Simulation summary

Task: estimate the PBEsol result for HfZr2NbN4 (I-4m2).
Answer: ρ 9.315 g/cm^3, avg. NN distance rNN 2.239 Å, lattice parameter a 4.496 Å, c-axis lattice parameter 8.992 Å and average nearest-neighbor distance at the 6-coordinate Nb site 2.248 Å

Q: What does r2SCAN+rVV10 give for GeH2·NH3·H2O (P21)?
A: The ρ is 1.89 g/cm^3, the decomposition energy ΔEd (compound minus competing phases) is 44 meV per atom and the energy of cohesion is 3.23 eV per atom.

Q: What does PBEsol give for xenotime-type LuAsO4?
A: The ρ is 6.859 g/cm^3, the avg. NN distance rNN is 1.798 Å, the lattice parameter a is 6.975 Å, the c-axis lattice parameter is 6.249 Å and the average nearest-neighbor distance at the 4-coordinate As site is 1.708 Å.
In experiments on LuAsO4 (I41/amd), a = 6.949, c = 6.227 Å (zircon).

Task: estimate the PBE result for Rb2SnAs2 (Ibam).
Answer: ρ 3.84 g/cm^3, decomposition energy ΔEd (compound minus competing phases) -16 meV per atom and energy of cohesion 2.55 eV per atom

Q: What does r2SCAN give for LiMgHf3F15 (Pm) (no spin)?
A: The ρ is 4.39 g/cm^3 and the energy of cohesion is 5.60 eV per atom.

Task: estimate the r2SCAN+U result for Cs2FeO3 (Cmcm).
Answer: ρ 5.29 g/cm^3

Task: estimate the r2SCAN+rVV10 result for LiSrN (P42/mmc).
Answer: ρ 3.37 g/cm^3, decomposition energy ΔEd (compound minus competing phases) -16 meV per atom and energy of cohesion 3.43 eV per atom

Q: What does r2SCAN+rVV10 give for NbNS (P3m1)?
A: The ρ is 4.66 g/cm^3 and the energy of cohesion is 5.91 eV per atom.

Q: What does r2SCAN+rVV10 give for BaMgTe2 (I4/mcm)?
A: The ρ is 5.25 g/cm^3, the decomposition energy ΔEd (compound minus competing phases) is 51 meV per atom and the energy of cohesion is 3.79 eV per atom.

Q: What does r2SCAN give for YbOCl (P4/nmm)?
A: The ρ is 7.16 g/cm^3, the decomposition energy ΔEd (compound minus competing phases) is 55 meV per atom and the energy of cohesion is 5.07 eV per atom.

Task: estimate the r2SCAN result for SrB3PO8 (P212121).
Answer: ρ 3.55 g/cm^3, decomposition energy ΔEd (compound minus competing phases) 32 meV per atom and energy of cohesion 6.31 eV per atom

Q: What does PBEsol give for rock-salt YS (Fm-3m)?
A: The ρ is 4.941 g/cm^3, the avg. NN distance rNN is 2.729 Å, the lattice parameter a is 5.458 Å and the average nearest-neighbor distance at the 6-coordinate Y site is 2.729 Å.
In experiments on it, the density is 4.92 g/cm³ (cubic) and a = 5.487 Å (diffraction).

Q: What does PBE give for ZrAuGa (P-6m2)?
A: The ρ is 10.53 g/cm^3, the decomposition energy ΔEd (compound minus competing phases) is -28 meV per atom, the energy of cohesion is 4.57 eV per atom and the density of states at the Fermi energy is 0.36 per eV per atom.

Task: estimate the r2SCAN result for Np2GeSe (R-3m).
Answer: ρ 9.63 g/cm^3 and density of states at the Fermi energy 0.29 per eV per atom

Task: estimate the r2SCAN+U result for Mn2TiO5 (Cmc21).
Answer: ρ 4.29 g/cm^3 and decomposition energy ΔEd (compound minus competing phases) 58 meV per atom

Task: estimate the r2SCAN+rVV10 result for Sr2SnSe4 (Ama2).
Answer: ρ 4.62 g/cm^3, decomposition energy ΔEd (compound minus competing phases) 81 meV per atom and energy of cohesion 4.07 eV per atom

Q: What does r2SCAN give for Y4Ni4Si7 (Cmcm)?
A: The ρ is 5.29 g/cm^3, the decomposition energy ΔEd (compound minus competing phases) is 58 meV per atom, the energy of cohesion is 5.34 eV per atom and the density of states at the Fermi energy is 0.37 per eV per atom.

Q: What does r2SCAN+rVV10 give for La3Cu3As4 (I-43d)?
A: The ρ is 7.26 g/cm^3, the decomposition energy ΔEd (compound minus competing phases) is 95 meV per atom and the energy of cohesion is 4.78 eV per atom.

Q: What does PBE give for SbAsO3 (P21/c)?
A: The ρ is 4.39 g/cm^3, the decomposition energy ΔEd (compound minus competing phases) is -12 meV per atom and the energy of cohesion is 4.26 eV per atom.

Q: What does r2SCAN+rVV10 give for TaCBr (R-3m) (no spin)?
A: The ρ is 8.42 g/cm^3, the energy of cohesion is 6.37 eV per atom and the density of states at the Fermi energy is 0.03 per eV per atom.

Task: estimate the r2SCAN+U result for SrFeVO5 (C2/c).
Answer: ρ 4.36 g/cm^3 and decomposition energy ΔEd (compound minus competing phases) 31 meV per atom

Q: What does r2SCAN+U give for NaCuMnO4 (P21/m)?
A: The ρ is 4.28 g/cm^3.

Q: What does r2SCAN+rVV10 give for Sb2TeSe2 (R3m)?
A: The ρ is 6.05 g/cm^3, the decomposition energy ΔEd (compound minus competing phases) is 9 meV per atom and the energy of cohesion is 2.93 eV per atom.

Q: What does r2SCAN give for LiSr2FeN2 (P42/mnm)?
A: The ρ is 4.05 g/cm^3, the decomposition energy ΔEd (compound minus competing phases) is -8 meV per atom and the energy of cohesion is 3.87 eV per atom.

Q: What does r2SCAN give for AgHgPS4 (Pc)?
A: The ρ is 4.97 g/cm^3, the decomposition energy ΔEd (compound minus competing phases) is -5 meV per atom and the energy of cohesion is 2.92 eV per atom.

Task: estimate the r2SCAN result for YMgNi4 (F-43m).
Answer: ρ 6.91 g/cm^3, decomposition energy ΔEd (compound minus competing phases) -46 meV per atom, energy of cohesion 4.41 eV per atom and density of states at the Fermi energy 0.60 per eV per atom

Q: What does r2SCAN give for BaZnTiO4 (Cc)?
A: The ρ is 4.57 g/cm^3 and the energy of cohesion is 5.63 eV per atom.

Q: What does PBEsol give for K2MgZnF6 (Fm-3m)?
A: The ρ is 3.599 g/cm^3, the avg. NN distance rNN is 2.162 Å, the lattice parameter a is 8.042 Å, the mean interatomic distance between zinc and its 6 nearest neighbouring atoms is 2.035 Å and the mean interatomic distance between magnesium and its 6 nearest neighbouring atoms is 1.986 Å.

Task: estimate the PBE result for EuPdAs (P63/mmc).
Answer: ρ 8.24 g/cm^3, decomposition energy ΔEd (compound minus competing phases) -66 meV per atom, energy of cohesion 3.92 eV per atom and density of states at the Fermi energy 1.42 per eV per atom

Task: estimate the PBE result for RbSiBO4 (F-43m).
Answer: ρ 3.37 g/cm^3, decomposition energy ΔEd (compound minus competing phases) 72 meV per atom and energy of cohesion 5.87 eV per atom

Task: estimate the r2SCAN+rVV10 result for LiCoSeCl (P4/nmm).
Answer: ρ 4.15 g/cm^3, energy of cohesion 3.78 eV per atom and density of states at the Fermi energy 0.349 per eV per atom

Task: estimate the r2SCAN result for SrH2 (P63/mmc).
Answer: ρ 3.58 g/cm^3, decomposition energy ΔEd (compound minus competing phases) 45 meV per atom and energy of cohesion 2.77 eV per atom
As measured, SrH2 (Pnma) has a cohesive energy of 2.69 eV per atom. As measured, SrH2 (orthorhombic, Pnma) has a density of 3.26 g/cm³.